First-principles data

CrAuS2 [R-3m], +2% biaxial strain in the (10-10) plane; r²SCAN+rVV10; magnetic moment: 0.00 μB per atom
Eu4RbF10 [I4/mmm]; r2SCAN; magnetic moment: 1.80 μB per atom
HgCuH2F6 [P2_1/c]; r²SCAN+U; magnetic moment: 0.00 μB per atom
V4CeCa3O12 [Pm]; r²SCAN+U; magnetic moment: 0.04 μB per atom
V6MgO15 [Cm]; r2SCAN (remark: the magnetic order is undecided); magnetic moment: 0.09 μB per atom
AlNiLa2O6 [C2/m]; r²SCAN+U; magnetic moment: 0.10 μB per atom
Rh2Ni5Cr2 [P-1]; r2SCAN; magnetic moment: 0.33 μB per atom
C20H40CuN6O6 [P-1]; r²SCAN+rVV10; magnetic moment: 0.01 μB per atom
Eu2GeO4(CO3) [P-1]; r2SCAN; magnetic moment: 1.09 μB per atom
Mo2Ag3O8 [Cmce]; r2SCAN; magnetic moment: 0.08 μB per atom
ZrVS2Se2 [P-3m1], +2% biaxial strain in the (0001) plane; rev-vdW-DF2; magnetic moment: 0.17 μB per atom
BiCu2SbS4 [Pmc21]; r²SCAN+D4; magnetic moment: 0.00 μB per atom
AmPbF7 [P2_1]; r2SCAN; magnetic moment: 0.00 μB per atom
PuSi [Pnma]; PBEsol+SOC; magnetic moment: 2.58 μB per atom; vs experimental value: saturation moment per atom 0.165 μB (saturation magnetisation)
CuMgGe3N5 [P21/c]; r²SCAN+rVV10; magnetic moment: 0.00 μB per atom
GdY3Au4 [Pm]; r2SCAN; magnetic moment: 0.00 μB per atom
β-V2Cu3O8; r2SCAN; magnetic moment: 0.00 μB per atom
PbFeBa2O6 [Fm-3m], at 9 GPa; PBEsol (remark: not the ground state); magnetic moment: 0.35 μB per atom
CoBaTe2O8(100) [C2/m], 8.5 Å film; PBEsol+SOC; magnetic moment: 0.25 μB per atom
LaCoO3 [Imma], on the lattice of LaAlO3; r2SCAN; magnetic moment: 0.28 μB per atom; vs experimental value: LaCoO3 (phase not stated): saturation moment per atom 0.14 μB (epitaxial film under tensile strain)
AcCuF6 [C2/m], at 2.5 GPa; SCAN+rVV10; magnetic moment: 0.00 μB per atom
Cu4Li3KF12 [C2/m]; r2SCAN; magnetic moment: 0.00 μB per atom
RbSn3As3 [Pnma]; r2SCAN; magnetic moment: 0.00 μB per atom
Ga4Co5Mn(101) [P4/mmm], 11.1 Å film; PBEsol; magnetic moment: 0.61 μB per atom